Within PET-OMAD-S (machine-learned potential), trigonal Ga₂BSb₃ in P3m1, No. 156 is found to have a lowest optical phonon at the zone centre (negative if imaginary) of 38.93 cm⁻¹, a mean linear thermal expansion coefficient at 300 K of 6.210 10⁻⁶/K, a thermal expansion coefficient across the c axis at 300 K of 7.813 10⁻⁶/K, a thermal expansion coefficient along the c axis at 300 K of 3.003 10⁻⁶/K, a mean Grüneisen parameter at 300 K of 0.729 and a heat capacity at constant pressure at 300 K of 136.92 J/(mol K). Within PET-OMAD-S (machine-learned potential), tetragonal B₂CS in I4̄2d, No. 122 is found to have a lowest optical phonon at the zone centre (negative if imaginary) of 414.6 cm⁻¹, a mean linear thermal expansion coefficient at 300 K of 2.961 10⁻⁶/K, a thermal expansion coefficient across the c axis at 300 K of 4.526 10⁻⁶/K, a thermal expansion coefficient along the c axis at 300 K of -0.170 10⁻⁶/K, a mean Grüneisen parameter at 300 K of 0.794 and a heat capacity at constant pressure at 300 K of 50.36 J/(mol K). Within PET-OMAD-S (machine-learned potential), tetragonal Al₂SiSe in I4̄2d, No. 122 is found to have a lowest optical phonon at the zone centre (negative if imaginary) of 88.73 cm⁻¹, a mean linear thermal expansion coefficient at 300 K of 4.896 10⁻⁶/K, a mean Grüneisen parameter at 300 K of 0.582, a heat capacity at constant pressure at 300 K of 87.28 J/(mol K) and an entropy at 298.15 K of 109.32 J/(mol K). Within PET-OMAD-S (machine-learned potential), hexagonal BaO in P6₃/mmc, No. 194 (initial structure: wurtzite) is found to have a lowest optical phonon at the zone centre (negative if imaginary) of 73.03 cm⁻¹, a mean linear thermal expansion coefficient at 300 K of 10.25 10⁻⁶/K, a thermal expansion coefficient across the c axis at 300 K of 6.616 10⁻⁶/K, a thermal expansion coefficient along the c axis at 300 K of 17.53 10⁻⁶/K, a mean Grüneisen parameter at 300 K of 1.156 and a heat capacity at constant pressure at 300 K of 46.82 J/(mol K). Experimentally, BaO (B1, Fm-3m) has a linear thermal expansion coefficient of 17.8 10⁻⁶/K (293 to 1148 K). Experimentally, BaO (Fm-3m) has a Grüneisen parameter of 1.56 and a heat capacity of 47.3 J/(mol K) (298.15 K). Experimentally, BaO (cubic, Fm-3m) has a linear thermal expansion coefficient of 17.8 10⁻⁶/K. monoclinic La₂Zr₂O₇ in C2/m, No. 12 was studied in r2SCAN meta-GGA, where its lowest optical phonon at the zone centre (negative if imaginary) equals 83.76 cm⁻¹, its mean linear thermal expansion coefficient at 300 K equals 0.262 10⁻⁶/K, its mean Grüneisen parameter at 300 K equals 0.037, its heat capacity at constant pressure at 300 K equals 221.6 J/(mol K) and its entropy at 298.15 K equals 256.4 J/(mol K). In the lab, La2Zr2O7 (Fd-3m) shows a linear thermal expansion coefficient of 8.816 10⁻⁶/K (polycrystal, 98.75% dense, 295 to 1473 K, dilatometry). Within r2SCAN meta-GGA, rhombohedral ordered LaP₀.₅As₀.₅ in R3̄m, No. 166 is found to have a lowest optical phonon at the zone centre (negative if imaginary) of 94.73 cm⁻¹, a mean linear thermal expansion coefficient at 300 K of 9.536 10⁻⁶/K, a thermal expansion coefficient across the c axis at 300 K of 10.14 10⁻⁶/K, a thermal expansion coefficient along the c axis at 300 K of 8.333 10⁻⁶/K, a mean Grüneisen parameter at 300 K of 1.507 and a heat capacity at constant pressure at 300 K of 48.46 J/(mol K). Within r2SCAN meta-GGA, tetragonal ordered Sc₀.₅Al₀.₅N in P4/nmm, No. 129 is found to have a lowest optical phonon at the zone centre (negative if imaginary) of 95.22 cm⁻¹, a mean linear thermal expansion coefficient at 300 K of 10.56 10⁻⁶/K, a thermal expansion coefficient across the c axis at 300 K of 15.39 10⁻⁶/K, a thermal expansion coefficient along the c axis at 300 K of 0.904 10⁻⁶/K, a mean Grüneisen parameter at 300 K of 2.409 and a heat capacity at constant pressure at 300 K of 36.56 J/(mol K). Within DFT (PBEsol), cubic Sc₂RuAl in Fm3̄m, No. 225 is found to have a lowest optical phonon at the zone centre (negative if imaginary) of 121.8 cm⁻¹, a mean linear thermal expansion coefficient at 300 K of 9.912 10⁻⁶/K, a mean Grüneisen parameter at 300 K of 1.599, a heat capacity at constant pressure at 300 K of 94.36 J/(mol K) and an entropy at 298.15 K of 121.12 J/(mol K). cubic CoGaGe in F4̄3m, No. 216 was studied in DFT (PBEsol), where its lowest optical phonon at the zone centre (negative if imaginary) equals 184.5 cm⁻¹, its mean linear thermal expansion coefficient at 300 K equals 12.91 10⁻⁶/K, its mean Grüneisen parameter at 300 K equals 1.957, its heat capacity at constant pressure at 300 K equals 73.59 J/(mol K) and its entropy at 298.15 K equals 101.79 J/(mol K). Within r2SCAN meta-GGA, A15 Nb₃Au is found to have a lowest optical phonon at the zone centre (negative if imaginary) of 78.53 cm⁻¹, a mean linear thermal expansion coefficient at 300 K of 7.782 10⁻⁶/K, a mean Grüneisen parameter at 300 K of 1.946, a heat capacity at constant pressure at 300 K of 100.80 J/(mol K) and an entropy at 298.15 K of 152.80 J/(mol K). tetragonal NiCo₂Si₃ in P4/mmm, No. 123 was studied in DFT (PBEsol), where its lowest optical phonon at the zone centre (negative if imaginary) equals 99.39 cm⁻¹, its mean linear thermal expansion coefficient at 300 K equals 14.36 10⁻⁶/K, its mean Grüneisen parameter at 300 K equals 2.678, its heat capacity at constant pressure at 300 K equals 141.84 J/(mol K) and its entropy at 298.15 K equals 166.92 J/(mol K). Within r2SCAN meta-GGA, cubic ordered W₀.₃₇₅Mo₀.₆₂₅ in Im3̄m, No. 229 is found to have a lowest optical phonon at the zone centre (negative if imaginary) of 125.8 cm⁻¹, a mean linear thermal expansion coefficient at 300 K of 4.696 10⁻⁶/K, a mean Grüneisen parameter at 300 K of 1.662, a heat capacity at constant pressure at 300 K of 23.74 J/(mol K) and an entropy at 298.15 K of 29.68 J/(mol K).